{"compound": "PtMgO3", "space_group": "R-3", "system": "element: O", "method": "harmonic phonons in HSE06 (as a correction to r2SCAN's)", "HSE06 ratio of the top to the bottom of the first phonon gap (1 if gapless)": 1.18, "HSE06 zero-point energy [meV per atom]": 76.7, "vibrational entropy at 298 K (HSE06) [J/(mol K)]": 78.0, "HSE06 harmonic constant-volume heat capacity C_V at 298 K [J/(mol K)]": 89.0, "average vibrational frequency of oxygen atoms with the HSE06 hybrid functional [cm^-1]": 512, "HSE06 mean force constant of O [N/m]": 270}
{"compound": "Al2Ge2O7", "space_group": "C2/c", "method": "r²SCAN", "vib. entropy (50 K) [J/(mol K)]": 8, "vib. entropy (100 K) [J/(mol K)]": 35, "vib. entropy (200 K) [J/(mol K)]": 103, "vib. entropy (298 K) [J/(mol K)]": 167, "vib. entropy (600 K) [J/(mol K)]": 318, "vib. entropy (1000 K) [J/(mol K)]": 448}
{"compound": "MgCdO2", "space_group": "Cm", "method": "r²SCAN", "vib. entropy (50 K) [J/(mol K)]": 9.2, "vib. entropy (100 K) [J/(mol K)]": 26.0, "vib. entropy (200 K) [J/(mol K)]": 58.8, "vib. entropy (298 K) [J/(mol K)]": 87.2, "vib. entropy (600 K) [J/(mol K)]": 148.4, "vib. entropy (1000 K) [J/(mol K)]": 197.2}
{"compound": "In4AsSe", "space_group": "P-3m1", "method": "r2SCAN+rVV10, harmonic, at constant volume", "C_v (r2SCAN, harmonic, T = 298 K) [J/(mol K)]": 147.0}
{"compound": "AgNb2Te4", "space_group": "P3m1", "method": "PBEsol+DMFT", "Sommerfeld coefficient γ [mJ/(mol K²)]": 11.508}
{"compound": "Bi2Pd", "space_group": "Fm-3m", "system": "spin-orbit: if heavy", "method": "Eliashberg theory (on r2SCAN's linear response, with PBEsol's spin-orbit correction)", "total EPC strength": 0.43, "r2SCAN logarithmically averaged phonon energy ħω_log, with the spin-orbit coupling correction if any [meV]": 8.0, "Sommerfeld coefficient γ (r2SCAN, SOC-corrected where applicable) [mJ/(mol K²)]": 3.96, "clean-limit London penetration depth (r2SCAN, with any spin-orbit correction) [nm]": 53, "λ_ep⟨(ħω)²⟩ in r²SCAN, including any correction for spin–orbit coupling [meV²]": 38, "experimental value": "Bi2Pd (I4/mmm): Sommerfeld coefficient 7.38 mJ/(mol K²) (at a low temperature, by relaxation calorimetry, on a single crystal); Bi2Pd (alpha, monoclinic centrosymmetric, C2/m): electron–phonon coupling constant 0.54 (single crystal, by McMillan's formula, heat capacity with McMillan analysis)"}
{"compound": "Pb3AgLa5", "space_group": "P6_3/mcm", "method": "r²SCAN", "hull distance [meV per atom]": 19, "atomisation energy per atom [eV atom⁻¹]": 4.14, "electronic DOS g(E_F) [per eV per atom]": 0.49, "unrenormalized Sommerfeld coefficient γ_0 [mJ/(mol K²)]": 10.44, "calculated density [g/cm³]": 8.06, "formation energy with SOC [eV atom⁻¹]": -0.719}
{"compound": "Th4Bi3", "space_group": "I-43d", "method": "r2SCAN+rVV10, quasi-harmonic to first order, at constant pressure, with the electrons' part, if any", "C_p(300 K) from r2SCAN [J/(mol K)]": 177.8}
{"compound": "Cr4CoMgO8", "space_group": "F-43m", "method": "harmonic phonons (r2SCAN+U, with PBEsol+U's Born charges)", "upper limit over lower limit of the lowest-frequency gap in the r2SCAN+U phonon spectrum (set to 1 without a gap)": 1.07, "phonon zero-point energy E_ZP from r2SCAN with a Hubbard U correction [meV per atom]": 76.9, "phonon entropy at 298 K calculated with r²SCAN+U [J/(mol K)]": 200, "r2SCAN+U harmonic constant-volume heat capacity at 298 K [J/(mol K)]": 249}
{"compound": "Al4NiLu", "space_group": "Cmcm", "method": "r²SCAN", "hull distance [meV per atom]": 8, "atomisation energy per atom [eV atom⁻¹]": 4.44, "electronic DOS g(E_F) [per eV per atom]": 0.30, "unrenormalized Sommerfeld coefficient γ_0 [mJ/(mol K²)]": 4.26, "calculated density [g/cm³]": 5.73}
{"compound": "In8Mg3", "space_group": "C2/m", "method": "r²SCAN", "hull distance [meV per atom]": 25, "atomisation energy per atom [eV atom⁻¹]": 2.28, "electronic DOS g(E_F) [per eV per atom]": 0.38, "unrenormalized Sommerfeld coefficient γ_0 [mJ/(mol K²)]": 10.0, "calculated density [g/cm³]": 6.17}
{"compound": "Ir3Rh2Mo3", "space_group": "Immm", "method": "r²SCAN", "hull distance [meV per atom]": 63, "atomisation energy per atom [eV atom⁻¹]": 6.40, "electronic DOS g(E_F) [per eV per atom]": 0.68, "unrenormalized Sommerfeld coefficient γ_0 [mJ/(mol K²)]": 12.88, "calculated density [g/cm³]": 15.33, "formation energy with SOC [eV atom⁻¹]": -0.259}
{"compound": "Y2Au", "space_group": "Pnma", "method": "r²SCAN", "hull distance [meV per atom]": 0.0, "atomisation energy per atom [eV atom⁻¹]": 4.60, "electronic DOS g(E_F) [per eV per atom]": 0.84, "unrenormalized Sommerfeld coefficient γ_0 [mJ/(mol K²)]": 5.94, "calculated density [g/cm³]": 7.85, "formation energy with SOC [eV atom⁻¹]": -0.747}
{"compound": "BaO", "space_group": "P63/mmc", "system": "started as wurtzite", "method": "GGA-PBEsol", "frequency of the lowest Γ-point optical mode (negative values denote imaginary frequencies) [cm^-1]": 75.37, "linear CTE α_avg (300 K) [10⁻⁶/K]": 9.620, "basal-plane linear expansion coefficient α_⊥ at 300 K [10⁻⁶/K]": 5.330, "linear thermal expansion coefficient parallel to the c axis at 300 K [10⁻⁶/K]": 18.20, "Grüneisen γ(300 K)": 1.135, "heat capacity at constant pressure (300 K) [J/(mol K)]": 46.80, "experimental value": "BaO (Fm-3m): linear thermal expansion coefficient 17.8 10⁻⁶/K (mean), linear thermal expansion coefficient 12.8 10⁻⁶/K, heat capacity 45.3 J/(mol K) (298 K); BaO (cubic, Fm-3m): linear thermal expansion coefficient 17.8 10⁻⁶/K; BaO (rock salt, Fm-3m): Grüneisen parameter 1.631 (298 K)"}
{"compound": "vanadium digermanide (VGe2)", "space_group": "P6_222", "system": "(11-20)-plane biaxial strain: +1.2%", "method": "PBEsol+DMFT", "Sommerfeld coefficient γ [mJ/(mol K²)]": 8.439}
{"compound": "Au2Ca2SbAs", "space_group": "P3m1", "method": "r²SCAN", "hull distance [meV per atom]": 22, "atomisation energy per atom [eV atom⁻¹]": 3.67, "electronic DOS g(E_F) [per eV per atom]": 0.06, "unrenormalized Sommerfeld coefficient γ_0 [mJ/(mol K²)]": 0.90, "calculated density [g/cm³]": 7.77, "formation energy with SOC [eV atom⁻¹]": -0.943}
{"compound": "aluminum arsenate (AlAsO4)", "space_group": "I-4", "system": "temperature: 300", "method": "self-consistent phonons (a learned potential corrected by r2SCAN, on DFT's structure as the potential relaxed it when warm)", "S_vib (300 K, SCPH, r2SCAN-corrected MLIP) [J/(mol K)]": 102.0, "SCPH stabilisation temperature with a machine-learned force field corrected to the r2SCAN level [K]": 0.0, "degree of anharmonicity σ at 300 K from SCPH with a machine-learned potential corrected to r2SCAN, neglecting zero-point vibrations": 0.21}
{"compound": "MgRh2Ga2", "space_group": "P4/mbm", "method": "r²SCAN", "hull distance [meV per atom]": 19, "atomisation energy per atom [eV atom⁻¹]": 4.33, "electronic DOS g(E_F) [per eV per atom]": 0.28, "unrenormalized Sommerfeld coefficient γ_0 [mJ/(mol K²)]": 3.30, "calculated density [g/cm³]": 8.27}
{"compound": "AlZnRhIr", "space_group": "F-43m", "method": "PBEsol+DMFT", "Sommerfeld coefficient γ [mJ/(mol K²)]": 2.464}
{"compound": "Ni3Nb2S8", "space_group": "P-3m1", "method": "PBEsol+DMFT", "remark": "not the ground state", "Sommerfeld coefficient γ [mJ/(mol K²)]": 70.16}
{"compound": "Zr2AsSe6", "space_group": "C2/m", "method": "r2SCAN+rVV10", "hull distance [meV per atom]": 108, "atomisation energy per atom [eV atom⁻¹]": 4.47, "electronic DOS g(E_F) [per eV per atom]": 0.44, "unrenormalized Sommerfeld coefficient γ_0 [mJ/(mol K²)]": 9.27, "calculated density [g/cm³]": 5.31}
{"compound": "YCr2Mn10", "space_group": "Cmcm", "method": "r²SCAN", "hull distance [meV per atom]": 82, "atomisation energy per atom [eV atom⁻¹]": 3.29, "electronic DOS g(E_F) [per eV per atom]": 0.66, "unrenormalized Sommerfeld coefficient γ_0 [mJ/(mol K²)]": 20.3, "calculated density [g/cm³]": 5.87}
{"compound": "Pt2K3O6", "space_group": "R-3", "method": "r²SCAN", "hull distance [meV per atom]": 0.0, "atomisation energy per atom [eV atom⁻¹]": 3.97, "electronic DOS g(E_F) [per eV per atom]": 0.21, "unrenormalized Sommerfeld coefficient γ_0 [mJ/(mol K²)]": 5.5, "calculated density [g/cm³]": 5.49, "formation energy with SOC [eV atom⁻¹]": -1.182}
{"compound": "EuPSe3", "space_group": "P21/c", "method": "r2SCAN+rVV10", "heat capacity C_v at 50 K [J/(mol K)]": 50.5, "heat capacity C_v at 100 K [J/(mol K)]": 83.5, "heat capacity C_v at 200 K [J/(mol K)]": 106.5, "heat capacity C_v at 298 K [J/(mol K)]": 115.0, "heat capacity C_v at 600 K [J/(mol K)]": 122.0, "heat capacity C_v at 1000 K [J/(mol K)]": 123.5}